Simulation summary

Ca3Bi2 (P-3m1), at 600 K / r2SCAN+rVV10 / 50% quantile of the κ$_L$-weighted phonon frequency distribution 27 cm-1 / 90% quantile of the κ$_L$-weighted phonon frequency distribution 69 cm-1
potassium chromium sulfide (K$_3$Cr$_{11}$S$_{18}$) (C2/m, No. 12) / DFT (r2SCAN) / closest Cr–S contact distance 2.34 Å / closest K–S contact distance 3.16 Å
a-Pr$_{0.9}$Sc$_{0.1}$O$_{1.5}$ gate dielectric on monolayer MoS$_2$ / DFT (r2SCAN) (remark: a learned potential made the glass; this method failed its lab check) / dielectric film density 5.990 g/cc / electronic contribution to the insulator's dielectric constant 4.099
yttrium gold telluride (YAuTe$_2$) (Cm, No. 8) / r2SCAN+rVV10 / G-modulus 19 GPa / Young's modulus 49 GPa
Mn-Pd-Pt-Ni compound MnPdPt$_2$Ni$_2$ (P2/m, No. 10) / PET-OMat-S (machine-learned potential) / G$_{Hill}$ 64.08 GPa / E$_{Hill}$ 152.3 GPa / max. Γ phonon freq. (computed cell) 262.5 cm-1 / Poisson's ratio ν$_H$ in the Hill approximation 0.189 / polycrystalline P-wave velocity 3.518 km/s / transverse wave speed c$_T$ in a polycrystalline solid 2.179 km/s
BaHBrCl (Pm, No. 6), biaxial ε$_∥$ = -1%, (001) plane / WC / mean atomic volume 25.3 Å³/atom
scandium titanium nitride (Sc$_5$Ti$_3$N$_8$) (R$\bar{3}$m, No. 166) / DFT (r2SCAN) / r.m.s. amplitude of thermal vibration of Sc along the c-axis at T = 298 K 0.054 Å / rms thermal displacement of Sc atoms normal to the c axis at 298 K 0.052 Å / r.m.s. amplitude of thermal vibration of Ti along the c-axis at T = 298 K 0.056 Å / rms thermal displacement of Ti atoms normal to the c axis at 298 K 0.061 Å / r.m.s. amplitude of thermal vibration of N along the c-axis at T = 298 K 0.059 Å / rms thermal displacement of N atoms normal to the c axis at 298 K 0.059 Å
ordered HfIn$_{0.5}$Ga$_{0.5}$ (P4/mmm, No. 123) / DFT (r2SCAN) (remark: without LO-TO splitting) / top zone-centre optical mode 208 cm-1
C12H14Cl2N2Sn (P21/c) / r2SCAN+rVV10 / electric field gradient (EFG) V$_{zz}$ at nitrogen nuclei -6.34 ×10²¹ V/m² / electric field gradient asymmetry η at the nitrogen nucleus 0.17 / N quadrupolar coupling magnitude 3.14 MHz / highest nuclear quadrupole resonance frequency of nitrogen 2.49 MHz / electric field gradient (EFG) V$_{zz}$ at tin nuclei -52.0 ×10²¹ V/m² / electric field gradient asymmetry η at the tin nucleus 0.05
Ni-Zr-Al compound Ni$_2$ZrAl (Fm$\bar{3}$m, No. 225) / DFT (PBE) / a 6.131 Å; vs measured: a = 6.12 Å
HgGa4Sb4Te (R3m), electrons / r2SCAN + SOC (remark: The undoped crystal's own electrons and holes change the coefficient by 10 μV/K or more up to 10¹⁸ per cm³ at 600 K and up to 10¹⁹ at 900 K, and the second set's often at heavier doping and lower temperature too. Those values hang on the gap, and on giving electrons and holes the same relaxation time. r2SCAN can close a real gap. HSE06 gives these bands a gap of 0.34 eV) / peak relaxation-time-normalized power factor at 300 K 9.8 ×10¹⁰ W/(m K² s) / peak relaxation-time-normalized power factor at 600 K 32 ×10¹⁰ W/(m K² s) / peak relaxation-time-normalized power factor at 900 K 59 ×10¹⁰ W/(m K² s)
Co-Pt-Cu compound CoPtCu (Imm2, No. 44) / DFT (r2SCAN) / mean atomic volume 12.8 Å³/atom